Computed values

Q: What does r2SCAN+U give for Fe2(SeO4)3 (iron(III) selenate) in R-3?
A: The closest Se–O contact distance is 1.63 Å and the closest Fe–O contact distance is 1.99 Å.

Task: estimate the r2SCAN+rVV10 result for C10H13NO6 in P1.
Answer: shear modulus 7.4 GPa, Young modulus 19.3 GPa, lateral contraction ratio ν 0.31, calculated density 1.56 g/cc, modulus of hydrostatic compression 14.3 GPa and universal anisotropy index A^U 3.7

Task: estimate the r2SCAN meta-GGA result for Mg8Ga3Sn3 in P-1.
Answer: average partial charge on magnesium by Bader partitioning 1.36 e, average partial charge on gallium by Bader partitioning -1.28 e and average partial charge on tin by Bader partitioning -2.34 e

Task: estimate the r2SCAN meta-GGA result for Sm3SbO3 in C2/m.
Answer: O 2p electron count per atom (filled states) 4.9 and DOS-weighted average of E − E_VBM over occupied O 2p states -5.16 eV

Task: estimate the vdW-DF3-opt1 result for CsNa2P in R3m (in the unit cell of CsNa2As).
Answer: calculated E_gap 0.0 eV

Task: estimate the r2SCAN meta-GGA result for a single aluminum impurity atom in L10 MnPd (remark: it replaces Mn; with a chemical potential of -0.74 eV for the replaced atom).
Answer: solution enthalpy referenced to the pure solute element -1.10 eV

Q: What does HSE06+D3(BJ) give for WSeTe in C2/m (ε_biax = -3% in the (100) plane, all other strains zero)?
A: The calculated E_gap is 0.0 eV.

Q: What does r2SCAN shifted to the HSE06 gap give for Ho2ZnS4 in Pnma?
A: The n(0) is 2.32, the high-frequency dielectric constant is 5.40, the n(589 nm) is 2.44, the birefringence in the long-wavelength limit is 0.013, the birefringence Δn at 589 nm is 0.017 and the ν_d is 16.

Q: What does r2SCAN+rVV10 with HSE06 band edges give for Pnma PrScO3(100) on Fm-3m Rb2O(110), fit 2 (remark: 4f levels left out)?
A: The valence-band edge of PrScO3 above that of Rb2O is -1.93 eV and the conduction-band edge of PrScO3 above that of Rb2O is 1.39 eV.

Q: What does r2SCAN with HSE06 band edges give for a magnesium vacancy in columbite magnesium niobate (remark: further charges may be stable)?
A: The ε(2−/1+) − E_v is 1.39 eV and the E_c − ε(2−/1+) is 3.81 eV.

Task: estimate the r2SCAN meta-GGA result for the (100) face of spinel FeRh2S4 (outermost layer Fe, subsurface 2 S, from the bulk band edges).
Answer: surface ionisation energy 5.4 eV

Task: estimate the r2SCAN+rVV10 result for the (110) face of Al2CS in I-42d.
Answer: E_surf 1.8 J/m^2

Q: What does r2SCAN meta-GGA give for the (101) face of Fe6GaSi in P4/mmm (outermost layer a half layer of Fe, subsurface 2 Fe, 2 Fe and GaSi and, on the other side, outermost layer a half layer of Fe, subsurface GaSi, 2 Fe and 2 Fe)?
A: The average surface energy is 2.29 J/m^2 and the mean direction-averaged surface stress (tensile positive) is 2.1 N/m.

Task: estimate the r2SCAN+U result for La2MnTiO6 in P21/c.
Answer: maximum phonon wavenumber 673 cm^-1, mean phonon frequency 302 cm^-1, T_D derived from the average phonon frequency 580 K, max. phononic bandgap width 43 cm^-1, energy of zero-point lattice vibrations 56.2 meV per atom and heat capacity per unit mass at constant volume and 298 K 0.428 J g⁻¹ K⁻¹

Q: What does r2SCAN meta-GGA give for ScRh2Si in I4/mmm?
A: The reflectance at a wavelength of 450 nm is 44 %, the reflectance at a wavelength of 550 nm is 44 %, the reflectance at a wavelength of 633 nm is 46 % and the reflectance at a wavelength of 650 nm is 48 %.

Task: estimate the r2SCAN meta-GGA result for La3Ni2Ge3 in Cmcm.
Answer: reflectance at a wavelength of 450 nm 44 %, reflectance at a wavelength of 550 nm 45 %, reflectance at a wavelength of 633 nm 44 % and reflectance at a wavelength of 650 nm 45 %

Q: What does r2SCAN meta-GGA give for Hf5N4 in R-3m?
A: The Hf 5d electron count per atom (filled states) is 2.5, the centre of gravity of the occupied Hf 5d states with respect to the Fermi energy is -3.76 eV, the N 2p electron count per atom (filled states) is 4.1 and the centre of gravity of the occupied N 2p states with respect to the Fermi energy is -5.83 eV.

Task: estimate the HSE06 with spin–orbit coupling result for p-type carriers in BaC2S2O6F6 (barium triflate) in C2/c (remark: The holes are so heavy that they may hop rather than move in bands, which the calculation assumes).
Answer: maximum power factor divided by relaxation time at 300 K 8.8 ×10¹⁰ W/(m K² s), maximum power factor divided by relaxation time at 600 K 10 ×10¹⁰ W/(m K² s) and maximum power factor divided by relaxation time at 900 K 10 ×10¹⁰ W/(m K² s)

Q: What does r2SCAN+rVV10 with HSE06 band edges give for Ag on In's site in AgInTeS in Cc (remark: further charges may be stable)?
A: The number of unpaired electrons in the 0 charge state is 2, the number of unpaired electrons in the -1 charge state is 1 and the number of unpaired electrons in the -2 charge state is 0.00.

Q: What does r2SCAN with HSE06 band edges give for the interface between MoIr3 and H-terminated diamond (111) (remark: this method failed its lab check)?
A: The n-type Schottky barrier height is 4.32 eV and the p-type Schottky barrier height is 0.98 eV.

Q: What does r2SCAN+rVV10 give for BaCa2ZnSe4 in Cmcm?
A: The absolute value of eQV_zz/h at the calcium nucleus is 1.27 MHz, the position of the highest-frequency peak in the calcium NQR spectrum is 0.272 MHz, the EFG V_zz (Zn) is -1.95 ×10²¹ V/m², the EFG asymmetry parameter η at the Zn site is 0.47, the absolute value of eQV_zz/h at the zinc nucleus is 5.74 MHz and the position of the highest-frequency peak in the zinc NQR spectrum is 1.66 MHz.

Q: What does r2SCAN meta-GGA give for CaMgNiGe2 in I-4m2?
A: The plasma frequency ω_p is 4.08 eV, the square root of the mean-square Fermi velocity is 5.69 ×10⁵ m/s, the product of electrical resistivity ρ and carrier mean free path λ is 17.5 ×10⁻¹⁶ Ω m², the ω_p,min is 3.75 eV, the maximum plasma energy ħω_p is 4.24 eV and the ρ × λ (best axis) is 16.5 ×10⁻¹⁶ Ω m².

Task: estimate the rev-vdW-DF2 result for VWSe2Te2 in P-6m2.
Answer: magnetic moment 0.2 Bohr magnetons per atom

Task: estimate the r2SCAN+rVV10 result for ZrS2 (zirconium disulfide) in R-3m.
Answer: calculated E_gap 1.1 eV
Measurements on ZrS2 (P-3m1) find a band gap of 1.78 eV (single crystal, optical absorption).